| composition | unit cell volume, experimental |
|---|---|
| Al2Mo3C (P4132, 24 atoms per cell, single crystal, 300 K) | 323.4 Å³, or 13.47 Å³ per atom |
| C18H12CoN2S2 (P21/c, 70 atoms per cell, 112 K, diffraction) | 692.8 Å³, or 9.90 Å³ per atom |
| ScNi5 (P6/mmm, Z = 1, diffraction) | 74.04 Å³, or 12.34 Å³ per atom |
| CaUMo4O16 (P2/c, Z = 2, diffraction) | 627 Å³, or 14.25 Å³ per atom |
| Li8La7Ge10 (Cmmm, 50 atoms per cell, 200 K, diffraction) | 1072 Å³, or 21.44 Å³ per atom |
| Sr2CoGe2O7 (P-421m, Z = 2, 2.5 K, powder neutron diffraction) | 353.8 Å³, or 14.74 Å³ per atom |
| Ti3Au (A15, Pm-3n, 8 atoms per cell) | 132.2 Å³, or 16.53 Å³ per atom |
| KH2AsO4 (tetragonal, I-42d, 32 atoms per cell, 363 K) | 419.3 Å³, or 13.10 Å³ per atom |
| ZnCl2 (P42/nmc, Z = 2, X-ray diffraction) | 146.1 Å³, or 24.35 Å³ per atom |
| C4H5O3N (P212121, 52 atoms per cell, 295 K, diffraction) | 499.2 Å³, or 9.60 Å³ per atom |
| BaMg2V2O8 (I41/acd, 104 atoms per cell, diffraction) | 1306 Å³, or 12.55 Å³ per atom |
| Ce2O2S (La2O3 type, P-3m1, 5 atoms per cell) | 95.06 Å³, or 19.01 Å³ per atom |
| PbF2 (β, fluorite, Fm-3m, 12 atoms per cell, 298 K) | 210.3 Å³, or 17.52 Å³ per atom |
| LiBa4(BN2)3 (Im-3m, 28 atoms per cell, powder, X-ray diffraction) | 489.3 Å³, or 17.48 Å³ per atom |
| VC (Fm-3m, Z = 4) | 72.15 Å³, or 9.02 Å³ per atom |
| C4H7ClN (P-1, 26 atoms per cell, 100 K, diffraction) | 247.2 Å³, or 9.51 Å³ per atom |
| RbGdW2O8 (C2/c, Z = 4, 293 K, diffraction) | 649.6 Å³, or 13.53 Å³ per atom |
| CaHg (CsCl type, Pm-3m, 2 atoms per cell) | 53.07 Å³, or 26.54 Å³ per atom |
| TaBi4ClO8 (Pna21, Z = 4, diffraction) | 862.4 Å³, or 15.40 Å³ per atom |
| PtIn2 (C1 (fluorite or antifluorite type), Fm-3m, Z = 4) | 256 Å³, or 21.34 Å³ per atom |
| CuHgSeCl (Pbam, 16 atoms per cell, diffraction) | 376.7 Å³, or 23.54 Å³ per atom |
| NaH (Fm-3m, 8 atoms per cell, powder, 300 K) | 116.3 Å³, or 14.54 Å³ per atom |
| K2RuNCl5O (Pnma, Z = 4, 100 K, diffraction) | 927 Å³, or 23.17 Å³ per atom |
| PrMg2 (Fd-3m, 24 atoms per cell, 4 K, neutron powder diffraction) | 655.8 Å³, or 27.32 Å³ per atom |
| CsSn2Br5 (I4/mcm, Z = 4, powder, 295 K, synchrotron XRD) | 1106 Å³, or 34.57 Å³ per atom |
| Dy2Ni3Si5 (Ibam, 40 atoms per cell, polycrystal, 15 K, neutron powder diffraction just above the Néel point) | 591.5 Å³, or 14.79 Å³ per atom |
| Zr(MoO4)2 (high-temperature, P-31c, Z = 6, X-ray diffraction) | 1042 Å³, or 15.79 Å³ per atom |
| NiAsS (cubic, same type as NiSbS, P213, 12 atoms per cell) | 184.3 Å³, or 15.36 Å³ per atom |
| SrP2H4O4 (C2/c, Z = 4, 293 K, diffraction) | 549.4 Å³, or 12.49 Å³ per atom |
| NaBr (rock salt, Fm-3m, Z = 4, 298 K) | 213.2 Å³, or 26.65 Å³ per atom |
| PrH4C6N2O7 (C2/c, 160 atoms per cell, 293 K, diffraction) | 1920 Å³, or 12.00 Å³ per atom |
| PrB6 (CaB6 type, Pm-3m, 7 atoms per cell, single crystal, X-ray diffraction) | 70.7 Å³, or 10.10 Å³ per atom |